Computed values

Sc3TiO6 [R-3] | r2SCAN meta-GGA (remark: the magnetic order is undecided) | largest atomic magnetic moment 0.67 μ_B | saturation magnetic polarisation Js 0.10 T | energy of the lowest non-ferromagnetic order relative to the ferromagnetic state 0.0 meV per magnetic atom
monoclinic RuYCaSrO₆ [Pc] | r2SCAN meta-GGA | largest atomic magnetic moment 1.60 μ_B | saturation magnetic polarisation Js 0.00 T | energy of the lowest non-ferromagnetic order relative to the ferromagnetic state -29 meV per magnetic atom
Ir2AsO5 [C2/m] | r²SCAN+rVV10 (remark: the magnetic order is undecided) | largest atomic magnetic moment 0.07 μ_B | saturation magnetic polarisation Js 0.01 T | abs(P(EF)) 1 % | energy of the lowest non-ferromagnetic order relative to the ferromagnetic state 0.0 meV per magnetic atom
Sr5Cd3 [I4/mcm] | r²SCANh (remark: the magnetic order is undecided) | largest atomic magnetic moment 0.25 μ_B | saturation magnetic polarisation Js 0.00 T | energy of the lowest non-ferromagnetic order relative to the ferromagnetic state -11 meV per magnetic atom
HfVF6 [Fm-3m] | r2SCAN meta-GGA (remark: the magnetic order is undecided) | largest atomic magnetic moment 2.25 μ_B | saturation magnetic polarisation Js 0.26 T
monoclinic Ru₃Ba₂O₁₀ [C2/m] | r2SCAN meta-GGA | largest atomic magnetic moment 1.29 μ_B | saturation magnetic polarisation Js 0.00 T
orthorhombic Fe₂MgSr [Cmmm] | r2SCAN meta-GGA (remark: the magnetic order is undecided) | largest atomic magnetic moment 2.91 μ_B | saturation magnetic polarisation Js 0.66 T | abs(P(EF)) 26 % | energy of the lowest non-ferromagnetic order relative to the ferromagnetic state 0.0 meV per magnetic atom
Co2(PO4)(OH) [Pnnm] | r²SCAN+U+rVV10 | largest atomic magnetic moment 2.60 μ_B | saturation magnetic polarisation Js 0.00 T | energy of the lowest non-ferromagnetic order relative to the ferromagnetic state -15 meV per magnetic atom
monoclinic IrCa₃O₆ [P2₁/c] | r2SCAN meta-GGA | largest atomic magnetic moment 1.17 μ_B | saturation magnetic polarisation Js 0.00 T | energy of the lowest non-ferromagnetic order relative to the ferromagnetic state -35 meV per magnetic atom
orthorhombic lanthanum ferrite [Pnma] | r²SCAN+U+rVV10 | largest atomic magnetic moment 3.92 μ_B | saturation magnetic polarisation Js 0.00 T | energy of the lowest non-ferromagnetic order relative to the ferromagnetic state -246 meV per magnetic atom; vs expt.: ordered moment = 4.6 μB (orthorhombic perovskite, for Fe), saturation magnetisation = 0.00829 T (orthoferrite (perovskite), 298 K, weak net moment of canted antiferromagnet)
LuCu6O8 [Fm-3m] | r²SCAN+U (remark: the magnetic order is undecided) | largest atomic magnetic moment 0.63 μ_B | saturation magnetic polarisation Js 0.06 T | energy of the lowest non-ferromagnetic order relative to the ferromagnetic state -32 meV per magnetic atom
MnAl3N4 [Cm] | r2SCAN meta-GGA (remark: the magnetic order is undecided) | largest atomic magnetic moment 3.06 μ_B | saturation magnetic polarisation Js 0.00 T
monoclinic gadolinium oxyorthosilicate [C2/c] | r2SCAN meta-GGA | largest atomic magnetic moment 6.85 μ_B | saturation magnetic polarisation Js 0.00 T | energy of the lowest non-ferromagnetic order relative to the ferromagnetic state -3 meV per magnetic atom
MnTa3O6 [C2/m] | r2SCAN meta-GGA | largest atomic magnetic moment 4.26 μ_B | saturation magnetic polarisation Js 0.00 T | abs(P(EF)) 0.00 % | energy of the lowest non-ferromagnetic order relative to the ferromagnetic state -12 meV per magnetic atom
Bi2VTe5 [R-3m] | r²SCAN+rVV10 (remark: the magnetic order is undecided) | largest atomic magnetic moment 1.98 μ_B | saturation magnetic polarisation Js 0.07 T | abs(P(EF)) 42 % | energy of the lowest non-ferromagnetic order relative to the ferromagnetic state 0.0 meV per magnetic atom
monoclinic Sc₃LaSi₃ [P2₁/c] | r2SCAN meta-GGA (remark: the magnetic order is undecided) | largest atomic magnetic moment 0.12 μ_B | saturation magnetic polarisation Js 0.03 T | abs(P(EF)) 16 % | energy of the lowest non-ferromagnetic order relative to the ferromagnetic state -1 meV per magnetic atom